First-principles data

Measurements on AlSmO3 (Pnma) find a = 5.29, b = 7.474, c = 5.291 Å (diffraction, on the paper's own axes). r2SCAN gives AlSmO3 (space group Pnma) an a-axis lattice constant of 5.291 angstrom, a unit cell dimension b of 7.471 angstrom and a cell length c of 5.283 angstrom. r2SCAN predicts that Ta2V (space group P4/mmm) has an a-axis lattice constant of 3.203 angstrom, a cell length c of 9.657 angstrom, a density of 13.84 g cm⁻³, a mean NN distance of 2.757 angstrom and an average distance from V to its 8 nearest neighbors of 2.741 angstrom. HSE06 predicts that In5GaP6 (space group C2) has an a-axis lattice constant of 13.02 angstrom, a unit cell dimension b of 5.826 angstrom, a cell length c of 8.245 angstrom, a density of 4.642 g cm⁻³, a mean NN distance of 2.479 angstrom and an angle β between the conventional lattice vectors a and c of 108.4 °.